ordered W0.75Mo0.25O3 (space group Pmm2), -3% strain applied along the [001] axis by PET-OMat-S (machine-learned potential) => mean atomic volume 14.0 Å^3/atom
defect chalcopyrite CdGa2Se4, ε_biax = -1.5% in the (001) plane, all other strains zero by SevenNet-l3i5 (machine-learned potential) => strain energy 2.601 meV/atom, average in-plane stress (σ_xx + σ_yy)/2 (tensile > 0) -1.059 GPa
B2 GdCu by DFT (PBE) => mean atomic volume 21.7 Å^3/atom [expt.: volume 21.47 Å³/atom (diffraction)]
AlPS4 (space group I-4) by optB86b-vdW => ρ 2.34 g/cc, ΔE vs. competing phases -4 meV/atom
Li3CuCl4 (space group Pm-3m) by DFT (r2SCAN) => ρ 2.82 g/cc, ΔE vs. competing phases 50 meV/atom
Pt2NiGe (space group Fmmm), element: Ni by r2SCAN, with a core hole => average Ni 2p3/2 binding energy (core-hole method) 851.99 eV, range of Ni 2p3/2 core-level binding energies across sites 0.00 eV
Li2EuGeS4 (space group I-42m) by DFT (PBE) => maximum magnetic moment on an individual atom 6.82 μ_B, saturation magnetic polarisation J_s 0.00 T, energy change from FM to the most stable non-FM ordering -1 meV per magnetic atom
Li2Cr3VO8 (lithium chromium vanadium oxide) (space group P4_332) by r2SCAN+U => maximum magnetic moment on an individual atom 2.38 μ_B, saturation magnetic polarisation J_s 0.00 T, energy change from FM to the most stable non-FM ordering -17.6 meV per magnetic atom
1T-Lu2CCl2 by r2SCAN+rVV10 => formation energy from the elements -1.88 eV atom⁻¹
Pt3Ir (space group P-6m2), on the lattice of Ru3Ir by DFT (r2SCAN) => basal-plane ρλ 4.606 10⁻¹⁶ Ω m², product of resistivity and electron mean free path along the c direction 5.454 10⁻¹⁶ Ω m²
Y-Fe-Ga compound Y2FeGa6 (space group Fm-3m) by DFT (PBE) => maximum magnetic moment on an individual atom 1.68 μ_B, saturation magnetic polarisation J_s 0.12 T, absolute value of the spin polarization at E_F 49 %, energy change from FM to the most stable non-FM ordering 16 meV per magnetic atom
KSnP (potassium tin phosphide) (space group P6_3mc) by DFT (PBE) => magnetization M 0.00 μB per atom
ordered SiI0.5Br0.5 (space group P3m1) by r2SCAN+rVV10 => formation energy from the elements -0.32 eV atom⁻¹
ZrV2O7 (space group P21/c) by DFT (r2SCAN) => calculated energy gap 2.91 eV [expt.: ZrV2O7 (Pa-3): optical gap 2.05 eV (ceramic, 298 K, UV-vis absorption)]
Sr2PdC3 (strontium palladium carbide) (space group P-3m1) by DFT (r2SCAN) => maximum phonon frequency ω_max at the Gamma point (no NAC) 1407 cm^-1, lowest optical phonon frequency 26 cm^-1, RMS phonon frequency 684 cm^-1
Ga2CS (space group P6_3/mmc), lattice parameters set to Ti2CS values by DFT (PBEsol) => electronic density of states near the Fermi level (within about 0.2 eV) 0.213 states/eV per atom
α-HfNBr by r2SCAN+D4 => formation energy from the elements -1.94 eV atom⁻¹
Ta (space group Im-3m), under 12 GPa by DFT (PBEsol) => mean atomic volume 16.8 Å^3/atom [expt.: Ta (Im-3m) at ambient pressure: volume 18.06 Å³/atom (diffraction)]
CaHfGeO5 (space group C2/c) by DFT (PBE) => formation energy from the elements -2.75 eV atom⁻¹
zinc-blende Si0.5Ge0.5, -1% equibiaxial strain in (001) by WC => calculated energy gap 0.35 eV [expt.: Si0.5Ge0.5 (alloy, amorphous): optical gap 1.45 eV (film, hydrogenated a-Si,Ge:H, about 50 at.% Ge, glow discharge, Tauc plot)]
KAgO2 (potassium silver oxide) (space group Cmcm) by DFT (r2SCAN) => ρ 3.95 g/cc, ΔE vs. competing phases 6 meV/atom
SiH2I2 (space group Fmm2) by r2SCAN+rVV10 => formation energy from the elements -0.23 eV atom⁻¹
LiTlO2 (lithium thallium oxide) (space group I4_1/amd) by WC => calculated smallest valence-to-conduction band gap at the same k-point 1.384 eV
2H-CuInO2 (space group P6_3/mmc), ε_biax = +3.6% in the (0001) plane, all other strains zero by hybrid DFT (HSE06) => calculated energy gap 1.22 eV